Within phonons alone in r2SCAN, at 300 K, ThRu2Ge2 [I4/mmm] is found to have a mean free path of electrons at 300 K in r2SCAN of 7.2 nm. Within r²SCAN, M'-type lutetium tantalate(0 1 0) surface is found to have a surface semilocal electron affinity of 3.44 eV and a surface semilocal ionisation energy of 8.07 eV. Within HSE (33% exact exchange), AlN with 5% GaN, doped with 10^16.6 cm⁻³ Mg, grown at 1125 °C with anion share 1 and 10^0 bar of hydrogen, annealed at 1125 °C (remark: hydrogen from H2 or its compound with the anion, whichever gives it the lower chemical potential) is found to have an acceptor level of 0.886 eV. Within r²SCAN, Zr2Re4Os3 [Immm] is found to have a density of 17.33 g/cm³, an energy above competing phases of 374 meV/atom, a cohesive energy of 7.28 eV/atom and a states at Fermi level of 0.59 per eV per atom. ScRhBi [F-43m] was studied in r²SCAN, where its plasma energy in r2SCAN equals 4.39 eV, its resistivity at 300 K of a square wire 8 nm wide in r2SCAN equals 46.0 μΩ cm, its phonon-limited resistivity at 77 K by Ziman's formula in r2SCAN equals 5.25 μΩ cm, its rise of the phonon-limited resistivity with temperature at 300 K in r2SCAN equals 0.36 % per K, its Drude lifetime of the electrons at 300 K in r2SCAN equals 8.3 fs and its ratio of the highest to the lowest resistivity by direction in r2SCAN equals 1. D022 VPt3 [I4/mmm] was studied in GGA-PBE, where its density equals 17.64 g/cm³, its energy above competing phases equals -12 meV/atom, its cohesive energy equals 5.96 eV/atom and its states at Fermi level equals 0.84 per eV per atom. Within GW (G0W0@PBE), LiH [Fm-3m] is found to have a computed band gap of 4.78 eV. Within LDA, LaNi2P2 [I4/mmm] (on the lattice of CaNi2P2) is found to have a density of states within about 0.2 eV of the Fermi level of 0.340 states/eV per atom. PtCOI2 [P-1] was studied in r2SCAN+rVV10, where its net magnetic moment equals 0.00 μB/atom. Within r²SCAN, CsNaPbF6 [F-43m] is found to have an electronic permittivity by r2SCAN of 2.08. ferrous fluoride (FeF2) [C2/m] was studied in r2SCAN+U, where its volume equals 12.7 Å³/atom. When FeF2 (P42/mnm) is measured, the volume is 12.16 Å³/atom (diffraction). 3R-tungsten disulphide was studied in rev-vdW-DF2, where its volume equals 18.0 Å³/atom. Experiment gives WS2 (R3m) a volume of 17.74 Å³/atom (diffraction). TaVN2 [Imm2] was studied in SevenNet-0 (machine-learned potential), where its lowest optical phonon at the zone centre (negative if imaginary) equals 148.3 cm⁻¹. Na2(NH2)Br [Cmm2] was studied in HSE06+D3, where its formation energy equals -0.84 eV/atom. Within DD-r2SCANH with spin-orbit coupling, NaLi2NbSe4 [P-1] is found to have an excess of the least direct gap over the band gap by DD-r2SCANH of 0.08 eV. CaGeSe2 [Pm] was studied in r2SCAN+rVV10, where its computed least direct gap equals 0.95 eV. NaNCO [R3m] was studied in WC, where its computed smallest direct gap equals 4.705 eV. CsCuHfBr6 [P1] was studied in r2SCAN+rVV10, where its formation energy equals -1.46 eV/atom. Tl2MnPdF6 [P4/mmm] was studied in r2SCAN+U, where its computed band gap equals 1.70 eV. Within Boltzmann equation in r2SCAN, CaNb2O4 [Pbcm] (temperature: 300) is found to have a mean lattice thermal conductivity at 300 K by the Boltzmann equation in r2SCAN of 16.16 W/(m K), a lattice thermal conductivity in r2SCAN at 300 K in the worst direction of 4.63 W/(m K), a ratio of the lattice thermal conductivity in r2SCAN at 300 K in the best direction to that in the worst of 4.8, a mean width of the phonons, as a share of their frequency, in r2SCAN at 300 K of 0.6 % and a share of the lattice thermal conductivity that is tunnelling between modes at 300 K by the Boltzmann equation in r2SCAN of 2 %. lithium hexafluoroarsenate (LiAsF6) [R-3] was studied in r²SCAN, where its computed least direct gap equals 6.73 eV. Ca2FeTiO6 [P-1] was studied in r²SCAN, where its formation energy equals -2.83 eV/atom. Within GGA-PBEsol, germania (GeO2) [I41/amd] is found to have a lowest optical phonon at the zone centre (negative if imaginary) of 191.4 cm⁻¹, a mean electronic relative permittivity of 4.038, a mean lattice thermal conductivity at 300 K of 31.29 W/(m K), a lattice thermal conductivity across the c axis at 300 K of 32.44 W/(m K), a mean lattice thermal conductivity at 300 K with a single isotope of each element of 32.24 W/(m K) and a long-wavelength refractive index (mean over directions) of 2.010. Experiment gives GeO2 (P42/mnm) an electronic permittivity of 4.1 (in the basal plane) and a thermal conductivity of 52.9 W/(m K) (film, 1100 nm, along c, 300 K, time-domain thermoreflectance). Experiment gives GeO2 (phase not stated) a refractive index of 2.016 (at 589 nm, 6-coordinate polymorph). An isolated sheet of Hf3SnSe2S6 [C2/m] (1L) was studied in PBE+D3(BJ), where its cleavage energy equals 0.37 J/m2. Within GGA-PBEsol, ordered W0.75Mo0.25O3 [Pmm2] (-3% uniaxial strain parallel to [001]) (remark: doubtful) is found to have a hole mass (harmonic mean over directions) of 1.663 m_e. KAg2SbS4 [I-42m] was studied in r2SCAN+rVV10, where its computed least direct gap equals 1.34 eV. Within r²SCAN, ZrZnAl [Imma] is found to have a computed band gap of 0.00 eV. Within LDA, B2 ruthenium monosilicide is found to have a volume of 12.1 Å³/atom. Within r²SCAN, tetrasodium orthosilicate (Na4SiO4) [Fddd] is found to have a density of 2.61 g/cm³, an energy above competing phases of 25 meV/atom and a cohesive energy of 4.51 eV/atom. In experiments on Na4SiO4 (P-1), the density is 2.5 g/cm³. betaII-lithium orthovanadate was studied in HSE, where its computed band gap equals 5.74 eV. In the lab, Li3VO4 (Pmn21) shows an optical gap of 3.87 eV (single crystal, UV-visible transmission edge). Within PET-MAD-S 1.6 (machine-learned potential), Zn2C [P42/mnm] is found to have a bulk modulus of 132 GPa. Within G0W0@r2SCAN, BaSrNF [R3m] (start: r²SCAN) is found to have a least direct gap by G0W0 from r2SCAN of 2.84 eV and an excess of the least direct gap over the band gap by G0W0 from r2SCAN of 0.00 eV.